First-principles data

According to HSE06@PBE, InGaN2 (P3m1) (-3% biaxial strain in the (0001) plane) has a theoretical E_g of 1.3 eV. In the lab, In0.5Ga0.5N (alloy, wurtzite, P63mc) shows a band gap of 1.75 eV (film, 295 K, optical absorption). At the HSE06@PBE level, orthorhombic AsGa₃P₂ (Imm2, #44) shows a theoretical E_g of 1.9 eV.